DFT results

Measurements on Pd5Ga3 (Pbam) find a volume of 14.35 Å³/atom (diffraction).
Q: What does DFT-LDA give for Pd5Ga3 (Pbam) (compare: mixture)?
A: The V0 (LDA) is 13.91 Å³/atom and the E_f (LDA) is -0.670 eV/atom.